r2SCAN run on TiHf4Sc (space group Amm2) finished: unit cell dimension a = 4.969 angstrom, b = 9.524 angstrom, cell length c = 5.501 angstrom, ρ = 10.29 g/cc, average nearest-neighbor distance = 3.068 angstrom, minimum first-shell distance around Hf = 3.047 angstrom
PBE+D3 run on dolerophanite (copper oxysulfate) finished: unit cell dimension a = 9.379 angstrom, b = 6.352 angstrom, cell length c = 7.715 angstrom, beta = 122.51 degrees [experiment: a = 9.37, b = 6.319, c = 7.639 Å (on the paper's own axes)]
optB88-vdW run on molybdenum tribromide (space group Pmmn) finished: unit cell dimension a = 6.072 angstrom, b = 11.436 angstrom, cell length c = 6.612 angstrom [experiment: a = 6.077, b = 11.442, c = 6.605 Å (X-ray diffraction, on the paper's own axes)]
HSE06 run on Pb3SSe2 (space group C2/m) finished: unit cell dimension a = 7.474 angstrom, b = 4.315 angstrom, cell length c = 10.57 angstrom, ρ = 7.905 g/cc, average nearest-neighbor distance = 3.039 angstrom, avg. distance from Se to its 6 NNs = 3.077 angstrom
r2SCAN run on silver gallium oxide (space group C2/m) finished: unit cell dimension a = 5.181 angstrom, b = 2.990 angstrom, cell length c = 6.446 angstrom, ρ = 7.233 g/cc, average nearest-neighbor distance = 2.024 angstrom, avg. distance from Ag to its 2 NNs = 2.100 angstrom
HSE06 run on ordered Pb2MgSe2.5Te0.5 (space group P-3m1), (11-20) biaxial strain, ε = -1.2% finished: unit cell dimension a = 4.217 angstrom, cell length c = 20.76 angstrom, ρ = 7.191 g/cc, average nearest-neighbor distance = 2.934 angstrom, minimum first-shell distance around Se = 2.771 angstrom, largest Se–ligand distance in the first coordination shell = 3.080 angstrom
PBEsol run on scheelite-type calcium molybdate (space group I4_1/a), Ga substituting for Ca, 1 out of 4 finished: unit cell dimension a = 5.166 angstrom, cell length c = 11.34 angstrom, avg. dopant–NN distance (8 neighbors) = 2.436 angstrom, ΔV/V (per-atom volumes) = -1.210 %
LAK run on chalcopyrite CuGaSe2 (space group I-42d) finished: unit cell dimension a = 5.717 angstrom, cell length c = 11.252 angstrom [experiment: a = 5.619, c = 11.026 Å (293 K, X-ray diffraction)]
r2SCAN+rVV10 run on SnHf3Se7Te (space group P3m1), (0001) biaxial strain, ε = +0.8% finished: unit cell dimension a = 3.825 angstrom, cell length c = 25.21 angstrom, ρ = 6.940 g/cc, average nearest-neighbor distance = 2.706 angstrom, minimum first-shell distance around Se = 2.681 angstrom, largest Se–ligand distance in the first coordination shell = 2.715 angstrom
PBEsol run on Ni4Co5Rh (space group P3m1), (0001) biaxial strain, ε = -1.5% finished: unit cell dimension a = 2.462 angstrom, cell length c = 20.19 angstrom, ρ = 9.913 g/cc, average nearest-neighbor distance = 2.432 angstrom, minimum first-shell distance around Ni = 2.430 angstrom, largest Ni–ligand distance in the first coordination shell = 2.593 angstrom
r2SCAN run on InAuSc2 (space group P4/mmm) finished: unit cell dimension a = 3.370 angstrom, cell length c = 7.367 angstrom, ρ = 7.975 g/cc, average nearest-neighbor distance = 2.969 angstrom
BEEF-vdW run on In3CuK2Se6 (space group C2/c) finished: unit cell dimension a = 11.760 angstrom, b = 11.767 angstrom, cell length c = 21.872 angstrom, beta = 97.84 degrees